DFT results

According to GW (G0W0@r²SCAN), InO (space group I4/mmm) has a calculated minimum direct band gap of 1.91 eV, a Z(VBM) of 0.77, a quasiparticle weight at the conduction band minimum of 0.81, a calculated band gap with SOC of 1.91 eV and a calculated minimum direct band gap with spin-orbit coupling of 1.91 eV.

At the DFT-HSE06 level, BaGa2GeS6 (space group P1) shows a calculated minimum direct band gap of 3.93 eV, a calculated band gap with SOC of 3.89 eV, a density of 3.76 g/cm^3 and an energy relative to competing phases of 9 meV per atom. Experimentally, BaGa2GeS6 (alloy, R3) has a band gap of 3.23 eV. Experimentally, BaGa2GeS6 (trigonal, R3) has a band gap of 3.26 eV and a density of 3.89 g/cm³ (calculated from lattice parameters, X-ray).

According to DFT-HSE06, C27H26O5S (space group P1) has a calculated minimum direct band gap of 4.65 eV and a calculated band gap with SOC of 4.59 eV.

According to r²SCAN+rVV10, CuAuAl2Te4 (space group I-42m) has a calculated minimum direct band gap of 0.85 eV.

According to DFT-HSE06, FrRb2Ag3As2 (space group R-3m) has a calculated minimum direct band gap of 1.81 eV, a calculated band gap with SOC of 1.70 eV and a calculated minimum direct band gap with spin-orbit coupling of 1.70 eV.

According to DFT-HSE06, dittmarite-type KMnPO4·H2O has a calculated minimum direct band gap of 5.13 eV.

According to r²SCAN+U, Na2Li2NpO4 (space group C2/m) has a calculated minimum direct band gap of 2.22 eV and a calculated band gap with SOC of 1.97 eV.

At the DFT-HSE06 level, C15H10CsNO4 (space group P21) shows a calculated minimum direct band gap of 2.86 eV and a calculated band gap with SOC of 2.86 eV.

At the DFT-HSE06 level, Rb2KLuI6 (space group Fm-3m) shows a calculated minimum direct band gap of 4.37 eV, a calculated band gap with SOC of 4.14 eV and a calculated minimum direct band gap with spin-orbit coupling of 4.14 eV.

According to DFT-HSE06, CsKSiSe2S (space group C2/m) has a calculated minimum direct band gap of 3.48 eV and a calculated band gap with SOC of 3.44 eV.

According to DFT-HSE06, Cs2ThBr5Cl (space group I4mm) has a calculated minimum direct band gap of 5.24 eV, a calculated band gap with SOC of 5.11 eV and a calculated minimum direct band gap with spin-orbit coupling of 5.11 eV.

According to DFT-HSE06, Mg3FeGeO6 (space group C2) has a calculated minimum direct band gap of 3.11 eV, a density of 4.47 g/cm^3 and an energy relative to competing phases of 89 meV per atom.